DFT results

PbMn13SeS13 (space group R3) was studied in r²SCAN, quasi-harmonic to first order, at constant pressure, with the electrons' part, if any, where its heat capacity at constant pressure at 300 K by r2SCAN equals 678 J/(mol K).
Within r²SCAN+rVV10, quasi-harmonic to first order, at constant pressure, with the electrons' part, if any, zinc-blende AlAs (space group F-43m) is found to have a heat capacity at constant pressure at 300 K by r2SCAN of 44.0 J/(mol K). In the lab, AlAs (F-43m) shows a heat capacity of 43.2 J/(mol K) (300 K, handbook value).
AlB<sub>2</sub> (aluminum diboride) (space group P6/mmm, No. 191) was studied in r²SCAN, quasi-harmonic to first order, at constant pressure, with the electrons' part, if any, where its heat capacity at constant pressure at 300 K by r2SCAN equals 48.9 J/(mol K). Measurements on it find a heat capacity of 43.64 J/(mol K) (AlB2 type).
Within r²SCAN, quasi-harmonic to first order, at constant pressure, with the electrons' part, if any, ZrHf<sub>2</sub>O<sub>3</sub> (space group P-62m, No. 189) is found to have a heat capacity at constant pressure at 300 K by r2SCAN of 123.0 J/(mol K).